First-principles data

rhombohedral GeSi8C (space group #160) by PET-MAD-S 1.6 (machine-learned potential) -> volume 18.4 Å³ per atom
FeB-type HfSi (space group Pnma) by BEEF-vdW -> volume 17.1 Å³ per atom; vs lab value: volume 16.97 Å³/atom (diffraction)
triclinic iridium ditelluride (IrTe2) (space group #2) by vdW-DF-cx -> volume 23.9 Å³ per atom; vs lab value: IrTe2 (C2): volume 23.77 Å³/atom (100 K, diffraction)
rhombohedral potassium hexafluoroarsenate(V) (KAsF6) (space group #148) by r2SCAN meta-GGA -> volume 13.8 Å³ per atom; vs lab value: volume 14.17 Å³/atom (291 K, diffraction)
monoclinic Sc2Ti4In3C3 (space group #15) by r2SCAN meta-GGA -> volume 16.0 Å³ per atom
tetragonal Tl2HgCdO4 (space group #123) by r2SCAN meta-GGA -> volume 14.9 Å³ per atom
tetragonal SrNd2Co2Si3O12 (space group #142) by r2SCAN+U -> volume 11.9 Å³ per atom
orthorhombic hafnium trisulphide (HfS3) (space group #63) by HSE06+D3 -> volume 20.9 Å³ per atom